Task: estimate the r2SCAN+rVV10 result for Lu2SiO5(10-1)/InGaSb2(001) [zincblende (100)].
Answer: work of separation (WoS) 0.73 J m-2, d_min (film–substrate) 2.28 Å and interface dipole barrier -0.46 eV

Task: estimate the r2SCAN+rVV10 result for C26H32B2N2P2 in P-1.
Answer: E above hull 213 meV atom⁻¹, cohesive energy per atom 4.79 eV atom⁻¹ and crystallographic density D_x 1.23 g cm⁻³

Task: estimate the r2SCAN meta-GGA result for Sc3GaO6 in Cmc21.
Answer: strongest infrared line wavenumber 394 cm⁻¹, intensity of the strongest infrared line 1558 km/mol, summed IR intensity ΣI_IR 9315 km/mol and highest polar longitudinal optical phonon frequency 753 cm⁻¹

Q: What does r2SCAN+U give for Sr2NiPuO6 in P21/c?
A: The E above hull is 11 meV atom⁻¹ and the crystallographic density D_x is 7.15 g cm⁻³.

Task: estimate the r2SCAN+rVV10 result for EuI3In in Cmcm.
Answer: m_h* along a 18 m₀ and hole effective mass along the c axis 32 m₀

Task: estimate the PBEsol+SOC result for Ba4RhAuZn2 in P-6m2.
Answer: resistivity at 300 K with current parallel to a 73 μΩ-cm and ρ (I ∥ c) at 300 K 92 μΩ-cm

Task: estimate the PBEsol, at 300 K with vibrations, on the crystal relaxed again in that result for Al2Mg3O12Si3 in Ia-3d.
Answer: volume per atom 9.6 A^3/atom
As measured, it has a volume of 9.39 Å³/atom (300 K, diffraction).

Task: estimate the r2SCAN meta-GGA result for Ag2I4Sr in C2/m.
Answer: hole effective mass (harmonic mean over directions) 0.886 m₀

Task: estimate the PET-OMat-S (machine-learned potential) result for Na2PtS2 in Cmc21.
Answer: volume per atom 20.6 A^3/atom

Task: estimate the r2SCAN+rVV10 with HSE06 band edges result for a beryllium antisite on the zinc site (Be_Zn) in BeTe4Zn3 in P-43m (in the growth regime where the defect forms most readily).
Answer: ΔE_f(q = 0) with the Fermi energy at the VBM 0.04 eV

Task: estimate the r2SCAN+rVV10 result for Cu3TaS4(110)/cubic ZnS(110).
Answer: work of separation (WoS) 0.818 J m-2, d_min (film–substrate) 2.19 Å and interface dipole barrier -0.296 eV

Task: estimate the a fit to the RPA's screening (on r2SCAN's bands) result for GeMgO3 in P63/mmc.
Answer: inverse range of the dielectric screening 1.44 Å⁻¹

Task: estimate the DFT (PBEsol) result for GaPS2Y4 in P2/m.
Answer: Debye temperature (elastic) 375.4 K

Q: What does DFT (PBEsol) give for Co5FeGa2 in I4/mmm?
A: The volume per atom is 11.3 A^3/atom.

Q: What does HSE06 hybrid DFT give for F6HHfTl in P1?
A: The calculated E_gap is 6.84 eV.

Q: What does r2SCAN with HSE06 band edges give for lithium incorporated on the strontium sublattice (Li_Sr) in InO6Sr2Ta in C2/m?
A: The 300 K emission peak width (FWHM) for capture of a CBM electron by the 0 charge state is 0.67 eV.